SrPt$_{2}$SnSi (space group P4/nmm, tetragonal) by vdW-DF-cx (remark: doubtful: the cells may differ in a second way, such as a distortion that only some of them made, so their differences needn't come from the stated change) → N(E) within ~0.4 eV of E$_{F}$ 0.447 states/eV per atom
CdSnAsP (space group I2$_{1}$2$_{1}$2$_{1}$, orthorhombic), V$_\text{As}$ center by r2SCAN+rVV10 with HSE06 band edges → transition level ε(−1/0) measured from the VBM 0.30 eV, transition level ε(−1/0) measured down from the CBM 0.45 eV
La2YMgO (space group P4/mmm) by r2SCAN+rVV10 → unscreened plasma frequency 3.97 eV, v$_{F}$,rms 4.17 ×10⁵ m/s, product of electrical resistivity ρ and carrier mean free path λ 13.8 ×10⁻¹⁶ Ω m², smallest principal plasma frequency 3.93 eV, largest intraband plasma frequency 3.98 eV, best-axis ρλ 13.4 ×10⁻¹⁶ Ω m²
Pd$_{2}$PtAg$_{5}$ (space group Pbam, orthorhombic) by r²SCAN → σ$_{abs}$/V for a small spherical nanoparticle in water at λ = 400–700 nm 22 μm²/μm³, σ$_{abs}$/V for a small spherical nanoparticle in water at λ = 700–1350 nm 5.5 μm²/μm³
MoPdB$_{2}$ (space group Pnma, orthorhombic) by GGA-PBEsol → N(E) within ~0.4 eV of E$_{F}$ 0.254 states/eV per atom
NiSi(111) (Pnma)/HfO$_{2}$(111) (Fm$\bar{3}$m) by r2SCAN+rVV10 (remark: this method failed a lab check: work of separation) → W$_{sep}$ 1.26 J m⁻²
KLi$_{2}$As (space group R$\bar{3}$m, rhombohedral) by HSE → E$_{form}$ -0.67 eV atom⁻¹
rhombohedral praseodymium orthoaluminate by r²SCAN → rigidity modulus 125 GPa, Young's modulus E 311 GPa
LaMn$_{2}$Si$_{2}$ (space group I4/mmm, tetragonal) by LDA → E(lowest collinear) − E(noncollinear) 38.6 meV per magnetic atom, non-collinear energy gain ΔE at fixed cell and atomic positions 38.6 meV per magnetic atom, E(lowest coplanar or collinear) − E(noncoplanar) 0.0 meV per magnetic atom, stabilisation energy of the lowest-energy order found (collinear or non-collinear) with respect to the candidate's own magnetic order 38.6 meV per magnetic atom, ∠(S$_{i}$, S$_{j}$) for the closest spins that are neither parallel nor antiparallel 111 deg, resultant moment per magnetic site with spin orientations relaxed 1.56 μ_B
Ba$_{2}$Zn$_{5}$Al$_{3}$ (space group P$\bar{4}$m2, tetragonal) by r²SCAN → elastic modulus c$_{11}$ 97.2 GPa, elastic modulus c$_{12}$ 14.1 GPa, elastic modulus c$_{13}$ 40.7 GPa, elastic modulus c$_{33}$ 70.2 GPa, elastic modulus c$_{44}$ 32.2 GPa, elastic modulus c$_{66}$ 14.2 GPa
BaZnOTe (space group P63mc), at 300 K by r2SCAN+rVV10 → phonon frequency at 50% of cumulative κ$_{lat}$ (grain size 100 nm) 53 cm-1, phonon frequency at 90% of cumulative κ$_{lat}$ (grain size 100 nm) 117 cm-1
BaLaMnN4 (space group P21/m) by r²SCAN → frequency of the most intense IR-active phonon 811 cm-1, highest infrared intensity among the vibrational modes 1346 km/mol, sum of IR intensities 5567 km/mol, ω$_{LO}$,max 904 cm-1
Cs$_{2}$PdTeO$_{6}$ (space group P$\bar{3}$m1, trigonal) by r²SCAN → hole effective mass in the ab plane 25 mₑ, m$_{h}$* (∥ c) 3.7 mₑ
NiFe (space group R3m, rhombohedral), Pt$_\text{Ni}$ center (site 3 of 4), 25% Pt by AM05 → N(E) within ~0.4 eV of E$_{F}$ 1.081 states/eV per atom, degree of spin polarisation around E$_{F}$ -55.95 %, total spin magnetic moment of the cell 12.96 μ_B, highest spin magnetic moment among all atomic sites 2.730 μ_B
AgCuF$_{5}$ (space group C2/m, monoclinic) by r2SCAN+U+rVV10 → d$_{NN}$(Cu–F) 1.89 angstrom, d$_{NN}$(Ag–F) 2.03 angstrom
Ti3V3N (space group Fd-3m) by r²SCAN → ⟨V$_{Bader}$⟩(Ti) 11.4 Å3, ⟨V$_{Bader}$⟩(V) 15.8 Å3, ⟨V$_{Bader}$⟩(N) 11.9 Å3
MgI$_{2}$/WSeS heterobilayer by r2SCAN+rVV10 → interlayer adhesion energy 12.3 meV/Å^2, d$_{int}$ 3.54 angstrom, dipole-induced potential step at the interface -0.103 eV
PdCu$_{4}$Ag (space group F$\bar{4}$3m, cubic) by LDA (VWN) → calculated E$_{gap}$ 0.00 eV
calcite-type AlBO3 (space group R-3c) by LDA → mean atomic volume 7.7 Å³ per atom; vs experimental value: volume = 7.91 Å³/atom (diffraction)
In$_{4}$N$_{2}$PAs (space group Pmm2, orthorhombic) by TM → mean atomic volume 20.6 Å³ per atom
Zn$_{3}$HfTi$_{2}$N$_{6}$ (space group P31m, trigonal) by r2SCANh → calculated E$_{gap}$ 2.40 eV
LaPt$_{2}$(110) (Fd$\bar{3}$m)/Ga$_{2}$Se$_{3}$(010) (Cc) by r2SCAN+rVV10 → shortest film–substrate distance 2.43 angstrom, interfacial dipole shift -1.73 eV
RbLi(NH2)2 (space group Pnma) by r2SCAN+rVV10 → square root of the a-axis mean-square displacement of N at 298 K 0.137 angstrom, r.m.s. amplitude of vibration of nitrogen parallel to the b axis at 298 K 0.137 angstrom, 298 K rms displacement ⟨u_c²⟩^(1/2) of nitrogen atoms 0.138 angstrom, square root of the a-axis mean-square displacement of H at 298 K 0.227 angstrom, r.m.s. amplitude of vibration of hydrogen parallel to the b axis at 298 K 0.236 angstrom, 298 K rms displacement ⟨u_c²⟩^(1/2) of hydrogen atoms 0.221 angstrom
ThFe$_{2}$SiC (space group Cmcm, orthorhombic) by r²SCAN → calculated E$_{gap}$ 0.00 eV